Calculated properties

crystal, symmetry, system, functional, remark, result, measured
CdAg6Al, P4/mmm, -, PET-MAD-S 1.6 (machine-learned potential), -, C44 39.48 GPa; Voigt-Reuss-Hill Poisson ratio ν_VRH 0.379; polycrystalline P-wave velocity 3.429 km s⁻¹; v_t (polycrystal) 1.513 km s⁻¹; Debye temperature from elastic wave velocities 196.2 K, -
ordered Sn0.25Si0.375Ge0.375, Cm, -, Hartree-Fock+SOC, -, atomic volume 25.3 Å³/atom, -
Rb4Mg3H10, Cmce, "interstitial Rb, in equilibrium with the phases into which the crystal would decompose", r²SCAN with HSE06 band edges, further charges may be stable, defect formation energy of the +1 charge state for E_F at the valence band edge -1.29 eV, -
Mg2NiO3, Immm, -0.5% axial strain in the [100] direction, DFT (r2SCAN), -, magnetic moment 0.00 Bohr magnetons per atom, -
C (carbon), Immm, -, r²SCAN+rVV10, -, E_form 0.43 eV/atom, "C (diamond, Fd-3m): formation enthalpy = 1.9 kJ/mol (from graphite)"
CoTiTe4, P2/m, -, r²SCAN+rVV10, -, density of states at the Fermi energy including spin-orbit interaction 0.41 per eV per atom, -
BaThBr6, Pmma, -, r²SCAN+rVV10, -, electron effective mass parallel to the layers 14 m0; electron DOS effective mass 8.1 m0; conduction-band effective DOS at 300 K 5.8e+20 cm^-3; E_CB2 − E_CB1 0.00 eV; effective mass of holes 3.9 m0; hole eff. mass (in-plane) 3.2 m0, -
ordered Mg0.5Cd0.5Te, Cm, mobile electrons, r²SCAN with spin–orbit coupling, -, absolute Seebeck coefficient S(T = 600 K) at doping level N = 1e+18 cm⁻³ -351 μV/K; absolute Seebeck coefficient S(T = 600 K) at doping level N = 1e+19 cm⁻³ -168 μV/K; absolute Seebeck coefficient S(T = 600 K) at doping level N = 1e+20 cm⁻³ -56 μV/K, -
Sr2MgRh4Sb3, P-4m2, -, DFT (r2SCAN), -, imaginary part of the interband dielectric function at 3 eV 8.0; imaginary part of the interband dielectric function at 5 eV 5.0, -
La6SbAs2Te3, C2/m, -, DFT (r2SCAN), -, atomic volume 32.8 Å³/atom, -
CaV4O10, Pmm2, -, r²SCAN+U, -, electron band mass 5.30 m0, -
hexagonal boron nitride (0001) on top of orthorhombic calcium metaborate (101), -, -, r²SCAN+rVV10 with HSE06 band edges, -, valence band offset E_v(film) − E_v(substrate) 1.92 eV; conduction band offset E_c(film) − E_c(substrate) 0.221 eV, -
MgH6Cu3O6Cl2, P-3m1, "neutral Cu monovacancy, simulation box of 36 atoms", DFT-PBEsol, -, net μ_spin per cell 3 μB; largest local magnetic moment (spin contribution) 0.548 μB, -
Y3Mg4Au4, Immm, -, DFT (r2SCAN), -, imaginary part of the interband dielectric function at 0.5 eV 72; imaginary part of the interband dielectric function at 0.75 eV 49; imaginary part of the interband dielectric function at 1 eV 36; imaginary part of the interband dielectric function at 1.25 eV 28; imaginary part of the interband dielectric function at 1.5 eV 23; imaginary part of the interband dielectric function at 2 eV 15, -
Cs2NaMnF6, C2/m, -, r²SCAN+U and HSE06, -, static dielectric constant 6.5, -
Cr2RuN, R3m, -, DFT (r2SCAN), -, E_form -0.29 eV/atom, -
MnIn2SnO6, R3, at T = 300 K, r²SCAN+U, -, phononic part of the thermal conductivity for heat flow along the crystallographic a axis 9.6 W/m-K; LTC along the b-axis 9.6 W/m-K; κ_lat (c axis) 9.5 W/m-K, -
Li6Nb2O7, P-1, holes, HSE06 with spin–orbit coupling, -, absolute Seebeck coefficient S(T = 900 K) at doping level N = 1e+18 cm⁻³ 744 μV/K; absolute Seebeck coefficient S(T = 900 K) at doping level N = 1e+19 cm⁻³ 566 μV/K; absolute Seebeck coefficient S(T = 900 K) at doping level N = 1e+20 cm⁻³ 368 μV/K; absolute Seebeck coefficient S(T = 900 K) at doping level N = 1e+21 cm⁻³ 170 μV/K, -
diamond cubic Si, Fd-3m, Y on Si's site, r²SCAN with HSE06 band edges, -, unpaired electron number in the q = +1 state 0.00; unpaired electron number in the q = 0 state 1; unpaired electron number in the q = -1 state 0.00, -
NiInBi, F-43m, -, DFT (r2SCAN), -, density of states at the Fermi energy including spin-orbit interaction 0.42 per eV per atom, -
ordered Rb0.5Na2.5P, P3m1, -, hybrid DFT (HSE06), -, atomic volume 27.0 Å³/atom, -
Ca8In2Al, Immm, -, DFT (r2SCAN), -, average Bader volume of Ca 18.9 Å3; average Bader volume of In 68.8 Å3; average Bader volume of Al 69.5 Å3, -
Eu3GaP3, Cmce, -, r²SCAN+rVV10, -, stiffness coefficient c44 32.3 GPa; stiffness coefficient c55 27.1 GPa; stiffness coefficient c66 27.5 GPa, -
TiNb2MoS8, Imm2, at 0.5 GPa, r²SCAN+D3(BJ), -, atomic volume 18.8 Å³/atom, -
PtIn6Ge2O9, Fm-3m, "O monovacancy, Wyckoff site 4b, x = 0.5, y = 0.5, z = 0.5", r²SCAN with HSE06 band edges, further charges may be stable, "zero-phonon line energy E_ZPL for capture of a hole by the defect with charge +1 1.67 eV; Franck–Condon shift for hole capture at charge +1 0.43 eV; mean phonon energy E_ph for capture of a hole by the +1 charge state 61 meV; lower bound on the Huang–Rhys factor S for hole capture in charge state +1 7.0; classical hole capture barrier from the configuration coordinate diagram (initial charge +1) 0.89 eV; E_em (radiative h⁺ capture, initial charge +1) 1.24 eV", -
C6H9Br2IN2, P-1, -, r²SCAN+rVV10, -, average Bader volume of C 9.6 Å3; average Bader volume of H 5.2 Å3; average Bader volume of N 14.7 Å3; average Bader volume of I 42.0 Å3; average Bader volume of Br 38.7 Å3, -
Cr3FeAs4, P2/m, -, DFT (r2SCAN), -, bare plasma frequency ω_pl 3.08 eV; rms band velocity at the Fermi level 4.73 ×10⁵ m/s; λ × ρ_0 26.7 ×10⁻¹⁶ Ω m²; lowest Drude plasma frequency 2.59 eV; largest intraband plasma frequency 3.36 eV; best-axis ρλ 23.3 ×10⁻¹⁶ Ω m², -
B20 iron monosilicide, -, (110)-plane biaxial strain: -1.5%, DFT (r2SCAN), -, atomic volume 10.5 Å³/atom, -
MgHgZn2Te4, Amm2, "under biaxial strain of +2% in the (010) plane, other dimensions fixed", DFT-PBEsol, -, energy difference ΔE with respect to the unstrained lattice 7.309 meV atom⁻¹; mean biaxial stress (tension positive) 1.913 GPa, -
Ce2SiCl2, R-3m, -, r²SCAN+rVV10, -, calculated minimum direct band gap 0.13 eV, -
DyCrO3, Pnma, -, hybrid DFT (HSE06), 4f levels left out, calculated E_g 4.42 eV, "optical gap = 3.28 eV (from a Tauc plot for a direct gap, at an unstated temperature, by diffuse reflectance, on a powder)"
BaRh2Al5, Immm, -, DFT (r2SCAN), -, shear elastic modulus 40.8 GPa; tensile modulus 93.9 GPa; transverse contraction ratio 0.15; volumetric mass density 4.99 g/cm³; bulk modulus B 36.8 GPa; universal elastic anisotropy index 1.2, -